Computed values

Calculations on tetrachlorotitanium (TiCl4) (P21/c) with r2SCAN yield an atomic volume of 32 Å³/atom. Measurements on it find a volume of 29.62 Å³/atom (150 K, diffraction).
With r²SCAN+rVV10, we obtain for Cs3Rb2NpS6 (C2/m) an atomic volume of 34 Å³/atom.
With r2SCAN, we obtain for Na3CeRh2S6 (C2/m) an atomic volume of 20 Å³/atom.
Calculations on Cu3Zn2Al (Cmmm) with PBEsol yield an atomic volume of 12 Å³/atom.
Calculations on KScSnF6 (P3) with r2SCAN yield an atomic volume of 16 Å³/atom.
With r2SCAN, we obtain for Ba2Mg15Zn2 (R-3m) an atomic volume of 26 Å³/atom.
With r²SCAN+rVV10, we obtain for CsInS2 (C2/c) an atomic volume of 31 Å³/atom.
Calculations on Pb3ZnTe4 (P-43m) with LDA yield an atomic volume of 40 Å³/atom.
With r²SCAN+rVV10, we obtain for Pd2NiSn (Fm-3m) an atomic volume of 15 Å³/atom.
Calculations on AgTiPS5 (P-1) with r²SCAN+rVV10 yield an atomic volume of 23 Å³/atom.
Calculations on Ca3Ni4Zn2 (C2/m) with r2SCAN yield an atomic volume of 18 Å³/atom.
Calculations on GdCuO2 (R-3m) with r2SCAN yield an atomic volume of 16 Å³/atom.
Calculations on Ta6ReAu (Pm-3) with r²SCAN+rVV10 yield an atomic volume of 17 Å³/atom.
Calculations on SnGeSTe (R3m) with HSE06 yield an atomic volume of 26 Å³/atom.
With PBEsol, we obtain for Ca3NiSi6 (P-3m1) an atomic volume of 20 Å³/atom.
Calculations on Pd3Zn3Si (R-3m) with r2SCAN yield an atomic volume of 15 Å³/atom.
With r²SCAN+U, we obtain for Fr2CrF5 (P4/mmm) an atomic volume of 23 Å³/atom.
With r2SCAN, we obtain for YPtAs (P63/mmc) an atomic volume of 20 Å³/atom.
Calculations on NaCl-type indium(II) telluride (uniaxial [110] strain of -1%) with r²SCAN+D3(BJ) yield an atomic volume of 29 Å³/atom. Experiment gives unstrained InTe (Fm-3m) a volume of 29.22 Å³/atom (diffraction).
With r2SCAN, we obtain for ordered Ge0.5Si0.5O2 (Cmmm) (at 4 gigapascals) an atomic volume of 8 Å³/atom.
With PBEsol, we obtain for Pt5NiSi3 (Amm2) an atomic volume of 14 Å³/atom.
With r2SCAN, we obtain for CaYAg2Ga4 (Amm2) an atomic volume of 20 Å³/atom.
With r2SCAN, we obtain for BaRh12B6 (R-3m) an atomic volume of 13 Å³/atom.
Calculations on HfNiCuSi2 (I-4m2) with PBEsol yield an atomic volume of 14 Å³/atom.
Calculations on Nb2Ga (P42/mnm) with r2SCAN yield an atomic volume of 17 Å³/atom.
Calculations on Be4Po3Se (Pmn21) with HSE06+D3 yield an atomic volume of 22 Å³/atom.
Calculations on Sr2V3O9 (P21/c) with r²SCAN+U yield an atomic volume of 13 Å³/atom.
With r2SCAN, we obtain for Na2AgInF6 (R3) an atomic volume of 15 Å³/atom.
Calculations on Ni2AuGa (Fm-3m) with AM05 yield an atomic volume of 13 Å³/atom.
Calculations on YIn (R3m) (no spin) with r2SCAN yield an atomic volume of 27 Å³/atom. Experiment gives YIn (Pm-3m) a volume of 27.65 Å³/atom (diffraction).
Calculations on In4Ga2AlAs7 (C2) (-0.8% (001) biaxial strain) with PBEsol yield an atomic volume of 25 Å³/atom.
With r²SCAN+U, we obtain for Li2CuRuF8 (Cmmm) an atomic volume of 11 Å³/atom.